Simulation summary

DFT-r2SCAN gives 312 MAX phase Ti3C2Ge a lattice constant a of 3.091 Å, a lattice constant c of 17.80 Å, a density of 5.418 g/cm³, a mean distance to the nearest neighbour of 2.215 Å, a shortest distance from C to its first shell of neighbours of 2.087 Å and a longest distance from C to its first shell of neighbours of 2.197 Å. Measurements on it find a = 3.07, c = 17.76 Å and a density of 5.55 g/cm³ (theoretical density from lattice parameters). DFT-r2SCAN gives MoPt [Pmma] a lattice constant a of 4.477 Å, a lattice constant b of 2.729 Å, a lattice constant c of 4.951 Å, a density of 15.98 g/cm³, a mean distance to the nearest neighbour of 2.729 Å and a mean distance from Pt to its 12 nearest neighbours of 2.777 Å. Measurements on it find a = 4.475, b = 2.729, c = 4.914 Å (on the paper's own axes). Measurements on MoPt (phase not stated) find a density of 15.7 g/cm³ (approximate). r²SCAN+rVV10 predicts that boron nitride (BN) [Fmm2, #42] (-2% biaxial strain parallel to (010)) has a lattice constant a of 2.454 Å, a lattice constant b of 6.518 Å, a lattice constant c of 4.243 Å, a density of 2.429 g/cm³, a mean distance to the nearest neighbour of 1.415 Å and a shortest distance from B to its first shell of neighbours of 1.415 Å. Experimentally, unstrained BN (cubic, F-43m) has a density of 3.49 g/cm³ (polycrystal, compact pressed at 2440 C, no residual graphitic BN, water immersion). DFT-r2SCAN predicts that CaCuF6 [R-3, #148] (-1.6% biaxial strain parallel to (0001)) (remark: doubtful: two programs disagree under PBEsol) has a lattice constant a of 4.936 Å, a lattice constant c of 14.37 Å and a strain normal to the (0001) plane of 1.193 %. DFT-r2SCAN predicts that Nb3Pd2 [I4/mmm, #139] (-3% biaxial strain parallel to (001)) has a lattice constant a of 2.711 Å, a lattice constant c of 21.63 Å, a density of 10.27 g/cm³, a mean distance to the nearest neighbour of 2.711 Å, a shortest distance from Pd to its first shell of neighbours of 2.711 Å and a longest distance from Pd to its first shell of neighbours of 2.878 Å. Experimentally, unstrained Nb0.6Pd0.4 (alloy, α-Mn type, I-43m) has a density of 10.2 g/cm³. DFT-PBEsol gives tin (Sn) [Fm-3m, #225] a lattice constant a of 4.729 Å, a density of 7.458 g/cm³, a mean distance to the nearest neighbour of 3.344 Å and a mean distance from Sn to its 12 nearest neighbours of 3.344 Å. Measurements on Sn (phase not stated) find a density of 7.3 g/cm³ (293 K, higher of two allotrope values). r²SCAN+D3 gives gillespite (BaFeSi4O10) (remark: D3 may have made this false) a lattice constant a of 7.519 Å and a lattice constant c of 16.100 Å. Measurements on it find a = 7.495, c = 16.05 Å (gillespite, X-ray diffraction). rev-vdW-DF2 gives dicalcium cuprate (Ca2CuO3) [Immm, #71] a lattice constant a of 3.243 Å, a lattice constant b of 3.802 Å and a lattice constant c of 12.110 Å. As measured, Ca2CuO3 (Immm) has a = 3.259, b = 3.779, c = 12.239 Å (diffraction, on the paper's own axes). DFT-r2SCAN gives Sc3HfN4 [Cmmm, #65] a lattice constant a of 6.376 Å, a lattice constant b of 9.005 Å, a lattice constant c of 3.187 Å, a density of 6.704 g/cm³, a mean distance to the nearest neighbour of 2.238 Å and a mean distance from Sc to its 6 nearest neighbours of 2.262 Å. DFT-PBEsol predicts that KMnF3 [I4/mcm] (-3% uniaxial strain along [001]) (remark: not the ground state) has a lattice constant a of 5.931 Å, a lattice constant c of 8.164 Å, a density of 3.493 g/cm³, a mean distance to the nearest neighbour of 2.212 Å, a shortest distance from F to its first shell of neighbours of 2.041 Å and a longest distance from F to its first shell of neighbours of 2.112 Å. As measured, unstrained KMnF3 (I4/mcm) has a = 5.899, c = 8.38 Å (140 K, high-resolution time-of-flight neutron powder diffraction). As measured, unstrained KMnF3 (perovskite, Pm-3m) has a density of 3.42 g/cm³. DFT-PBEsol gives Ru2Al3 [I4/mmm] a lattice constant a of 3.073 Å and a lattice constant c of 14.26 Å. DFT-PBEsol predicts that MoPt6Ni5 [Immm, #71] has a lattice constant a of 3.799 Å, a lattice constant b of 7.276 Å, a lattice constant c of 11.42 Å, a density of 16.41 g/cm³, a mean distance to the nearest neighbour of 2.610 Å and a shortest distance between two atoms of 2.601 Å. DFT-HSE06 gives pseudowollastonite-type strontium metasilicate (-1.6% biaxial strain parallel to (100)) a lattice constant a of 12.50 Å, a lattice constant b of 7.053 Å, a lattice constant c of 10.72 Å, a density of 3.703 g/cm³, a mean distance to the nearest neighbour of 1.771 Å and a shortest distance from O to its first shell of neighbours of 1.584 Å. Measurements on SrSiO3 (C2/c) find a = 12.305, b = 7.129, c = 10.861 Å (single crystal, single-crystal diffraction, on the paper's own axes). Measurements on unstrained SrSiO3 (monoclinic, C2/c) find a density of 3.65 g/cm³. vdW-DF3-opt2 predicts that cuprostibite (dicopper antimonide) has a lattice constant a of 4.003 Å and a lattice constant c of 6.126 Å. Experimentally, it has a = 4, c = 6.1 Å (Cu2Sb type). DFT-r2SCAN gives TiSiC2 [R3m, #160] (uniaxially strained by -1% along [0001]) a lattice constant a of 3.190 Å, a lattice constant c of 15.87 Å, a density of 3.560 g/cm³, a mean distance to the nearest neighbour of 1.924 Å, a shortest distance from C to its first shell of neighbours of 1.886 Å and a longest distance from C to its first shell of neighbours of 2.067 Å. DFT-r2SCAN gives an As atom occupying a Ge lattice site (As_Ge) (9-fold site) in Sr2Au2Ge3 [P21/m, #11] (substitution level 1/12) a lattice constant a of 4.648 Å, a lattice constant b of 7.197 Å, a lattice constant c of 10.01 Å, a mean distance from the doped site to its 9 nearest neighbours of 3.086 Å and a change in volume per atom of 0.960 %. DFT-PBEsol predicts that InSbSe2 [R-3m] has a lattice constant a of 4.163 Å, a lattice constant c of 20.89 Å, a density of 6.269 g/cm³ and a mean distance to the nearest neighbour of 2.938 Å. DFT-r2SCAN predicts that Rh2Pd3 [R-3m, #166] (uniaxially strained by +0.8% along [1-100]) has a lattice constant a of 2.754 Å, a lattice constant c of 33.35 Å, a density of 12.01 g/cm³, a mean distance to the nearest neighbour of 2.689 Å, a shortest distance from Pd to its first shell of neighbours of 2.730 Å and a longest distance from Pd to its first shell of neighbours of 2.783 Å. DFT-r2SCAN gives ScHf3C2S2 [P3m1, #156] a lattice constant a of 3.390 Å, a lattice constant c of 12.03 Å, a density of 9.274 g/cm³ and a mean distance to the nearest neighbour of 2.383 Å. DFT-r2SCAN gives a Sb atom occupying a Mg lattice site (Sb_Mg) in Mg2CdHgSe4 [I-42m, #121] (25% Sb doping) (remark: doubtful: the cells may differ in a second way, such as a distortion that only some of them made, so their differences needn't come from the stated change) a lattice constant a of 6.191 Å, a lattice constant c of 11.96 Å, a mean distance from the doped site to its 4 nearest neighbours of 2.802 Å and a change in volume per atom of 3.277 %. DFT-PBEsol predicts that a Eu atom occupying a K lattice site (Eu_K) in potassium niobate (KNbO3) [P4mm, #99] (25% Eu doping) has a lattice constant a of 3.991 Å, a lattice constant c of 3.991 Å, a mean distance from the doped site to its 12 nearest neighbours of 2.769 Å and a change in volume per atom of -0.822 %. DFT-r2SCAN predicts that Fe5CoAl6 [Cmmm, #65] has a lattice constant a of 4.047 Å, a lattice constant b of 12.04 Å, a lattice constant c of 5.851 Å, a density of 5.826 g/cm³, a mean distance to the nearest neighbour of 2.432 Å and a mean distance from Fe to its 8 nearest neighbours of 2.504 Å. DFT-r2SCAN gives KTaN2 [I-42d, #122] a lattice constant a of 5.833 Å, a lattice constant c of 8.629 Å, a density of 5.612 g/cm³ and a mean distance to the nearest neighbour of 2.172 Å. DFT-r2SCAN predicts that HgTl2PbBr4 [C2/m] (-0.5% biaxial strain in the (100) plane) has a lattice constant a of 13.96 Å, a lattice constant b of 4.508 Å, a lattice constant c of 9.410 Å, a density of 6.841 g/cm³, a mean distance to the nearest neighbour of 3.131 Å and a shortest distance from Hg to its first shell of neighbours of 3.505 Å. DFT-r2SCAN gives Sc2RuNi [P4/mmm, #123] a lattice constant a of 3.199 Å and a lattice constant c of 6.233 Å. DFT-HSE06 predicts that Sc3AlN4 [Pm-3m] (at 8 GPa) has a lattice constant a of 4.362 Å, a density of 4.360 g/cm³, a mean distance to the nearest neighbour of 2.181 Å, a shortest distance from N to its first shell of neighbours of 2.181 Å, a longest distance from N to its first shell of neighbours of 2.181 Å and a change in volume of -3.289 %. DFT-r2SCAN predicts that AlB2-type zirconium diboride (uniaxially strained by -1.6% along [1-100]) has a lattice constant a of 3.129 Å, a lattice constant c of 3.568 Å, a density of 6.142 g/cm³, a mean distance to the nearest neighbour of 2.043 Å, a shortest distance from Zr to its first shell of neighbours of 2.535 Å and a longest distance from Zr to its first shell of neighbours of 2.549 Å. As measured, unstrained ZrB2 (AlB2 type, P6/mmm) has a = 3.17 Å and a density of 6.09 g/cm³ (X-ray density). DFT-r2SCAN predicts that a Hg atom occupying an Al lattice site (Hg_Al) in ZnGa8Al2 [Cmmm, #65] (substitution level 1/6) has a lattice constant a of 5.611 Å, a lattice constant b of 5.563 Å, a lattice constant c of 12.57 Å, a mean distance from the doped site to its 12 nearest neighbours of 3.046 Å and a change in volume per atom of 2.116 %. DFT-PBEsol gives strontium titanate (SrTiO3) [Amm2, #38] a lattice constant a of 3.894 Å, a density of 5.146 g/cm³, a mean distance to the nearest neighbour of 2.074 Å and a mean distance from Sr to its 12 nearest neighbours of 2.756 Å. Experiment gives SrTiO3 (Pm-3m) a density of 5.13 g/cm³ (specific gravity). DFT-r2SCAN predicts that Pb2Hf2ZrO8 [C2/m] (at 5 GPa) has a lattice constant a of 11.90 Å, a lattice constant b of 6.366 Å, a lattice constant c of 5.485 Å, a density of 8.451 g/cm³, a mean distance to the nearest neighbour of 2.104 Å and a shortest distance from O to its first shell of neighbours of 2.027 Å. DFT-r2SCAN gives Ti3Mo5 [P4/mmm, #123] (+1.2% biaxial strain parallel to (110)) a lattice constant a of 3.140 Å, a lattice constant c of 12.86 Å, a density of 8.169 g/cm³, a mean distance to the nearest neighbour of 2.677 Å, a shortest distance from Ti to its first shell of neighbours of 2.703 Å and a longest distance from Ti to its first shell of neighbours of 3.172 Å. r²SCAN+D3 gives alpha-aluminum oxyhydroxide a lattice constant a of 9.387 Å, a lattice constant b of 2.834 Å and a lattice constant c of 4.375 Å. Experimentally, it has a = 9.425 Å (Pbnm b is Pnma a, on the paper's own axes).